DFT results

CaPdSn (space group Pnma)
functional: r2SCAN, from the Fermi surface
average plasma frequency ωp: 3.86 eV

Cs2Zr3Se6 (space group Cm)
functional: r2SCAN+rVV10, from the Fermi surface
average plasma frequency ωp: 2.83 eV

CaNi2As2 (space group I4/mmm)
functional: PBE, from the Fermi surface
average plasma frequency ωp: 4.71 eV
experimental value: plasma energy = 4.34 eV (single crystal, in the basal plane, 300 K, ab-plane reflectance)

La3Ge2Cl3 (space group C2/m)
functional: r2SCAN+rVV10, from the Fermi surface
average plasma frequency ωp: 2.07 eV

YIrAl (space group Pnma)
functional: r2SCAN, from the Fermi surface
average plasma frequency ωp: 3.48 eV

C15 LaRu2 (space group Fd-3m)
functional: r2SCAN, from the Fermi surface
average plasma frequency ωp: 3.84 eV

La3Pt (space group Pnma)
functional: r2SCAN, from the Fermi surface
average plasma frequency ωp: 2.00 eV

beta-niobium monohydride
functional: r2SCAN, from the Fermi surface
average plasma frequency ωp: 5.68 eV

Ti2NCl2 (space group P-3m1)
functional: r2SCAN+rVV10, from the Fermi surface
average plasma frequency ωp: 3.57 eV

La4H11 (space group I4/mmm)
functional: r2SCAN+rVV10, from the Fermi surface
average plasma frequency ωp: 2.19 eV

Sr2Pd2In (space group C2/c)
functional: r2SCAN+rVV10, from the Fermi surface
average plasma frequency ωp: 2.51 eV

nickel(II) telluride (NiTe) (space group R-3m)
functional: r2SCAN+rVV10, from the Fermi surface
average plasma frequency ωp: 4.89 eV

trigonal platinum dibismuthide (space group P31m)
functional: r2SCAN+rVV10, from the Fermi surface
average plasma frequency ωp: 3.29 eV

Li3PdH3 (space group P4/mmm)
functional: PBEsol, from the Fermi surface
average plasma frequency ωp: 2.55 eV

Ni2Po2Cl (space group R-3m)
functional: r2SCAN, from the Fermi surface
average plasma frequency ωp: 3.51 eV

FeCu2P2 (space group C2/m)
functional: r2SCAN, from the Fermi surface
average plasma frequency ωp: 3.73 eV

Zr2N (space group P42/mnm)
functional: r2SCAN, from the Fermi surface
average plasma frequency ωp: 3.98 eV

ε-cobalt monosilicide
functional: r2SCAN, from the Fermi surface
average plasma frequency ωp: 0.88 eV

Ni3GeTe2 (space group P63/mmc)
functional: r2SCAN+rVV10, from the Fermi surface
average plasma frequency ωp: 3.87 eV

Ta2BSe2 (space group P-3m1)
functional: r2SCAN, from the Fermi surface
average plasma frequency ωp: 3.86 eV

YNiB4 (space group Cmmm)
functional: a sum over the Fermi surface (r2SCAN on LDA's structure, without spin-orbit coupling)
average plasma frequency ωp: 3.68 eV
minimum plasma energy ħω_p over all directions: 3.14 eV
ωp (maximum over directions): 4.36 eV
root mean square Fermi velocity: 3.87 10⁵ m/s
ρ × λ: 15.8 10⁻¹⁶ Ω m²
minimum ρλ over the transport axes: 11.4 10⁻¹⁶ Ω m²

Zr4P3Te2 (space group R-3m)
functional: r2SCAN+rVV10, from the Fermi surface
average plasma frequency ωp: 3.50 eV

Zr3P2Te2 (space group R-3m)
functional: r2SCAN+rVV10, from the Fermi surface
average plasma frequency ωp: 3.22 eV

zirconium tin carbide MAX phase
functional: r2SCAN+rVV10, from the Fermi surface
average plasma frequency ωp: 4.83 eV

Ta4NiSi (space group P4/nbm)
functional: a sum over the Fermi surface (r2SCAN on LDA's structure, without spin-orbit coupling)
average plasma frequency ωp: 2.77 eV
minimum plasma energy ħω_p over all directions: 2.54 eV
ωp (maximum over directions): 2.88 eV
root mean square Fermi velocity: 3.53 10⁵ m/s
ρ × λ: 25.0 10⁻¹⁶ Ω m²
minimum ρλ over the transport axes: 24.4 10⁻¹⁶ Ω m²

Cd3In (space group Pm-3m)
functional: r2SCAN+rVV10, from the Fermi surface
average plasma frequency ωp: 9.67 eV